{"formula": "rhombohedral lanthanum aluminum oxide", "sg": "R-3c, rhombohedral", "case": "temperature: 300, grain: 20", "experiment": "thermal conductivity = 11.5 W/(m K) (295 K, dc heated bar)", "xc": "Boltzmann equation in PET-MAD, on a structure that the potential relaxed and DFT didn't", "orientationally averaged κ_ph at T = 300 K from the BTE with MLIP force constants [W m⁻¹ K⁻¹]": 11.84, "κ_L along the highest-κ_L direction (BTE, MLIP, 300 K) [W m⁻¹ K⁻¹]": 12.92, "lowest principal lattice thermal conductivity (LTC) at 300 K from a phonon BTE calculation with a machine learning potential (MLP) [W m⁻¹ K⁻¹]": 11.29, "max/min LTC anisotropy at 300 K (MLIP-BTE)": 1.14, "MLIP-BTE average κ_lat at 300 K with no isotope scattering [W m⁻¹ K⁻¹]": 11.85, "mean frequency-normalised phonon linewidth at 300 K from MLIP-based Boltzmann transport [%]": 2.10}
{"formula": "K2LiNi3O6", "sg": "P-1, triclinic", "case": "temperature: 300", "xc": "Boltzmann equation in PET-OMat, on a structure that the potential relaxed and DFT didn't", "orientationally averaged κ_ph at T = 300 K from the BTE with MLIP force constants [W m⁻¹ K⁻¹]": 2.77, "MLIP-BTE average κ_lat at 300 K with no isotope scattering [W m⁻¹ K⁻¹]": 2.81, "mean frequency-normalised phonon linewidth at 300 K from MLIP-based Boltzmann transport [%]": 2.80, "fractional contribution of the wave-like channel to κ_ph at T = 300 K from the BTE using a machine-learning potential (MLP) [%]": 21.00, "MLIP-BTE ratio of four-phonon to total scattering for heat-conducting modes at T = 300 K [%]": 10.0, "Λ at κ_cum/κ_L = 0.5 (MLP-based phonon BTE, 300 K) [nm]": 6.8}
{"formula": "K3Ni2O4", "sg": "Cmcm, orthorhombic", "case": "temperature: 300", "xc": "Boltzmann equation in PET-OMat, on a structure that the potential relaxed and DFT didn't", "remark": "without scattering by spins", "orientationally averaged κ_ph at T = 300 K from the BTE with MLIP force constants [W m⁻¹ K⁻¹]": 2.69, "κ_L along the highest-κ_L direction (BTE, MLIP, 300 K) [W m⁻¹ K⁻¹]": 4.41, "lowest principal lattice thermal conductivity (LTC) at 300 K from a phonon BTE calculation with a machine learning potential (MLP) [W m⁻¹ K⁻¹]": 1.53, "max/min LTC anisotropy at 300 K (MLIP-BTE)": 2.88, "MLIP-BTE average κ_lat at 300 K with no isotope scattering [W m⁻¹ K⁻¹]": 2.72, "MLIP lattice thermal conductivity in the a direction at 300 K from the phonon BTE [W m⁻¹ K⁻¹]": 2.12}
{"formula": "V2O3", "sg": "C2/c", "case": "temperature: 300", "xc": "Boltzmann equation in PET-OMat, on a structure that the potential relaxed and DFT didn't", "remark": "without scattering by spins", "orientationally averaged κ_ph at T = 300 K from the BTE with MLIP force constants [W m⁻¹ K⁻¹]": 16.39, "κ_L along the highest-κ_L direction (BTE, MLIP, 300 K) [W m⁻¹ K⁻¹]": 18.40, "lowest principal lattice thermal conductivity (LTC) at 300 K from a phonon BTE calculation with a machine learning potential (MLP) [W m⁻¹ K⁻¹]": 15.38, "max/min LTC anisotropy at 300 K (MLIP-BTE)": 1.20, "MLIP-BTE average κ_lat at 300 K with no isotope scattering [W m⁻¹ K⁻¹]": 16.39, "MLIP lattice thermal conductivity in the a direction at 300 K from the phonon BTE [W m⁻¹ K⁻¹]": 15.38}